Simulation summary

[TASK] GaIn₂TeSe₂ (P3m1), -0.8% uniaxial strain along [11-20]: calculated energy gap = 0.82 eV
[r2SCAN+SOC] Al₃Rh₅ (Cmmm), +2% biaxial strain in the (010) plane, other dimensions held: calculated energy gap = 0.00 eV
[HSE06] Cd5TeS4 (I-4m2): calculated energy gap = 1.32 eV [lab value: CdS0.8Te0.2 (alloy): optical gap 2.0 eV (film, direct allowed transition, Tauc plot)]
[HSE06 with spin-orbit coupling] tetragonal MoBaO₄, on the r2SCAN structure: calculated energy gap = 5.58 eV [lab value: band gap 4.43 eV (Urbach fit of absorption edge)]